HSE06 hybrid DFT gives KZrO3 [C2/m] a minimum optical phonon frequency ω_min at the Γ point (imaginary modes negative) of 95.83 cm⁻¹. r2SCAN+rVV10 gives a neutral Vac_P center in LaPdGeP [P4/nmm] (32-site supercell, all Δμ = 0 relative to the elemental phases) an energy of formation of 1.67 eV. r2SCAN+rVV10 with HSE06 band edges gives Co (0001) on a rhombohedral trifluoride-structured AlF3 (10−10) substrate an E_c − E_F at the interface of 2.99 eV. PBEsol+D3(BJ) predicts that NaLiMgTe2 [P3m1] has a calculated band gap E_g of 2.04 eV. r2SCAN meta-GGA predicts that Ti6AsN4 [Cmcm] has a reflectance at 450 nm of 56 %, a reflectance at 550 nm of 61 %, a reflectance at 633 nm of 61 % and a reflectance at 650 nm of 62 %. HSE06 hybrid DFT predicts that Sc3AlN4 [I4/mmm] (-1% equibiaxial strain in (001)) has a calculated band gap E_g of 1.40 eV. r2SCAN+rVV10 gives tetragonal InGaP2 (001) [zincblende (100)] grown on rhombohedral Cs2O (10-14) a shortest interatomic distance across the interface of 1.79 Å. HSE03+SOC predicts that NaCaMgInBr6 [R3] has a minimum optical phonon frequency ω_min at the Γ point (imaginary modes negative) of 36.49 cm⁻¹. r2SCAN+rVV10 predicts that Cs2RbBi2 [C2/c] has a cesium electric field gradient (V_zz) of 3.90 ×10²¹ V/m², an EFG asymmetry parameter η at the Cs site of 0.46, a magnitude of the Cs quadrupole coupling constant of 0.324 MHz, a maximum cesium nuclear quadrupole resonance (NQR) frequency of 0.068 MHz, a rubidium electric field gradient (V_zz) of -1.70 ×10²¹ V/m² and an EFG asymmetry parameter η at the Rb site of 0.46. r2SCAN meta-GGA predicts that FeNi2 [Cmcm] has a magnetic moment per atom of 1.43 μB/atom. As measured, FeNi2 (alloy, Fm-3m) has a saturation moment per atom of 1.444 μB (2 K, SQUID). HSE06 hybrid DFT predicts that InSbS2 [R3m] has a calculated band gap E_g of 0.74 eV. r2SCAN meta-GGA predicts that CrRh2Zn [P4/mmm] has an imaginary dielectric function ε_2 (interband only) at 3 eV of 18 and an imaginary dielectric function ε_2 (interband only) at 5 eV of 7.1.